{"formula": "V₂NbSi₆", "sg": "C222", "xc": "DFT (r2SCAN)", "niobium 4d occupation number per atom": 4.7, "occupied Nb 4d band center relative to the Fermi level [eV]": -3.08, "vanadium 3d occupation number per atom": 4.2, "occupied V 3d band center relative to the Fermi level [eV]": -2.04, "silicon 3p occupation number per atom": 2.7, "occupied Si 3p band center relative to the Fermi level [eV]": -4.58}
{"formula": "AlLiGeS₄", "sg": "I4̄", "xc": "r²SCAN+rVV10", "compression modulus [GPa]": 37}
{"formula": "HfBiSbO₆", "sg": "P3̄1c", "xc": "DFT (r2SCAN)", "principal EFG component V_zz at the O site [×10²¹ V/m²]": 7.68, "EFG asymmetry parameter η at the O site": 0.61, "unsigned quadrupole coupling constant (QCC) of O [MHz]": 4.75, "frequency of the uppermost O NQR line [MHz]": 1.34}
{"formula": "HfTiGe2O8", "sg": "I-4", "case": "1 + 1 superlattice", "xc": "PBEsol0", "calculated electronic band gap [eV]": 5.04}
{"formula": "Al₁₃ScNi₆Be₂SrNaO₃₆", "sg": "Pm", "xc": "DFT (r2SCAN)", "volume [A^3/atom]": 9.2}
{"formula": "HfZrGe2Se8", "sg": "I-4", "xc": "DFT (r2SCAN)", "calculated electronic band gap [eV]": 0.00}
{"formula": "Zr₃O₃N₂", "sg": "Cmc2₁", "xc": "DFT (r2SCAN)", "remark": "signs depend on the cell's orientation", "r13 [pm/V]": 4.49, "r51 [pm/V]": 2.67, "r33 [pm/V]": -0.74, "r42 [pm/V]": 0.63, "r23 [pm/V]": -0.34}
{"formula": "Ga₂Pd₂Ba₃", "sg": "Immm", "xc": "DFT (r2SCAN)", "ΔH_f [eV atom⁻¹]": -0.57}
{"formula": "Zr₆HfSc", "sg": "P6̄m2", "xc": "DFT (r2SCAN)", "volume [A^3/atom]": 23.4}
{"formula": "CuCaKH₄", "sg": "P2₁/m", "xc": "DFT (r2SCAN)", "hull distance [meV atom⁻¹]": 0.0, "cohesive energy [eV atom⁻¹]": 2.73, "D_calc [g/cm^3]": 2.40}
{"formula": "BaCeCuS3", "sg": "Cmcm", "xc": "r²SCAN+rVV10", "CBM effective mass [mₑ]": 0.68}
{"formula": "MnSO4", "sg": "Cmcm", "xc": "optB86b-vdW", "ΔH_f [eV atom⁻¹]": -1.51, "lab value": "formation enthalpy = -254.6 kcal/mol (298 K, evaluated from literature data)"}
{"formula": "normal spinel dimagnesium titanate", "case": "Mg vacancy", "xc": "r²SCAN with HSE06 band edges", "zero-phonon line for electron capture in charge state -1 [eV]": 4.38, "E_rel (e⁻ capture at q = -1) [eV]": 1.05, "⟨ħω⟩ (e⁻ capture, initial q = -1) [meV]": 74, "S (Huang–Rhys, lower bound) for e⁻ capture at q = -1": 14.1, "classical activation energy for non-radiative electron capture by a centre of charge -1 [eV]": 2.64, "emission peak energy for radiative electron capture in charge state -1 [eV]": 3.33}
{"formula": "IrHfY", "sg": "Pnma", "xc": "DFT (r2SCAN)", "small-sphere absorption in water over the 400–700 nm range [μm²/μm³]": 14, "small-sphere absorption in water over the 700–1350 nm range [μm²/μm³]": 6.9}
{"formula": "Ga₃Pt₄YLa₂", "sg": "P4̄m2", "xc": "DFT (r2SCAN)", "platinum 5d occupation number per atom": 8.9, "occupied Pt 5d band center relative to the Fermi level [eV]": -3.59, "gallium 4s occupation number per atom": 1.2, "occupied Ga 4s band center relative to the Fermi level [eV]": -6.85, "gallium 4p occupation number per atom": 2.2, "occupied Ga 4p band center relative to the Fermi level [eV]": -3.01}
{"formula": "SnPdLa₂", "sg": "Amm2", "xc": "DFT (r2SCAN)", "mean Bader basin volume V_Bader of La [Å³]": 25.5, "mean Bader basin volume V_Bader of Pd [Å³]": 31.5, "mean Bader basin volume V_Bader of Sn [Å³]": 35.1}
{"formula": "InCuHfMg", "sg": "P4mm", "xc": "DFT (r2SCAN)", "site-resolved magnetic moment (Hf) [μB]": 0.13}
{"formula": "molybdic anhydride (MoO₃)", "sg": "P6₃", "xc": "DFT (PBEsol)", "lowest optical-branch frequency at the BZ center (negative for an imaginary mode) [1/cm]": 154.1, "direction-averaged optical dielectric constant": 6.556, "long-wavelength index of refraction (isotropic average)": 2.560, "lab value": "MoO3 (Pnma): electronic permittivity = 5 (300 K, average over directions), refractive index = 2.3"}
{"formula": "InLa₅S₈", "sg": "I4̄", "xc": "r²SCAN with spin–orbit coupling", "valence-band spin-splitting energy [meV]": 0.00, "spin-splitting coefficient α_VB [eV Å]": 0.06, "SOC-induced conduction-band spin splitting [meV]": 0.00}
{"formula": "C₉H₁₀As₂", "sg": "P2₁", "xc": "HISS", "calculated minimum vertical band gap [eV]": 4.585, "hole effective mass (harmonic mean over directions) [mₑ]": 4.581}
{"formula": "cubic ZrN(100) contact on orthorhombic Rb₂PtS₂(001)", "xc": "r²SCAN+rVV10 with HSE06 band edges", "remark": "this method failed a lab check: a barrier's change between two metals on one substrate", "n-type Schottky barrier [eV]": 0.401, "p-type Schottky barrier [eV]": 2.01}
{"formula": "P-3c1 Mg4Nb2O9(0001) on P42/nmc ZrO2(001)", "xc": "r²SCAN+rVV10 with HSE06 band edges", "barrier height for holes going from Mg₄Nb₂O₉ to ZrO₂ [eV]": 1.39, "barrier height for electrons going from ZrO₂ to Mg₄Nb₂O₉ [eV]": 0.95}
{"formula": "GaAu₅Sc₆", "sg": "Cmmm", "xc": "DFT (r2SCAN)", "principal EFG component V_zz at the Ga site [×10²¹ V/m²]": 1.57, "EFG asymmetry parameter η at the Ga site": 0.09, "unsigned quadrupole coupling constant (QCC) of Ga [MHz]": 6.48, "frequency of the uppermost Ga NQR line [MHz]": 3.24}
{"formula": "AuMnAsO", "sg": "P4/nmm", "xc": "DFT (r2SCAN)", "mean Bader basin volume V_Bader of Mn [Å³]": 11.8, "mean Bader basin volume V_Bader of Au [Å³]": 22.0, "mean Bader basin volume V_Bader of As [Å³]": 25.5, "mean Bader basin volume V_Bader of O [Å³]": 15.1}
{"formula": "TeICl", "sg": "P1", "xc": "r²SCAN+D3(BJ)", "lowest optical-branch frequency at the BZ center (negative for an imaginary mode) [1/cm]": 21.64}
{"formula": "rock-salt mercury(II) selenide", "xc": "DFT (r2SCAN)", "volume [A^3/atom]": 23.6, "lab value": "HgSe (F-43m): volume = 28.07 Å³/atom (diffraction)"}
{"formula": "Au₅Hf₃", "sg": "P4/mmm", "xc": "DFT (r2SCAN)", "hafnium 5d occupation number per atom": 3.1, "occupied Hf 5d band center relative to the Fermi level [eV]": -3.17, "gold 5d occupation number per atom": 9.5, "occupied Au 5d band center relative to the Fermi level [eV]": -5.62}
{"formula": "BeCdSi2As4", "sg": "I-4", "xc": "DFT (r2SCAN)", "calculated electronic band gap [eV]": 1.44}
{"formula": "Rb2O2", "sg": "Immm", "xc": "r²SCAN+rVV10", "volume [A^3/atom]": 21.6}
{"formula": "BiNi₄Sb₁₂", "sg": "Im3̄", "xc": "DFT (r2SCAN)", "Fermi-level density of states [per eV per atom]": 0.58}
{"formula": "Cs2KAcCl6", "sg": "P21/c", "xc": "r²SCAN+rVV10", "cesium 5p occupation number per atom": 6.0, "mean energy of the filled cesium 5p states measured from the valence band edge [eV]": -5.58, "potassium 3p occupation number per atom": 6.0, "mean energy of the filled potassium 3p states measured from the valence band edge [eV]": -10.54, "actinium 6d occupation number per atom": 1.6, "actinium 5f occupation number per atom": 0.5}
{"formula": "MgSr₂H₆", "sg": "P3̄m1", "case": "Cr incorporated on the Mg sublattice", "xc": "r²SCAN with HSE06 band edges", "luminescence band width at 300 K for capture of an electron by the defect with charge +4 [eV]": 0.70}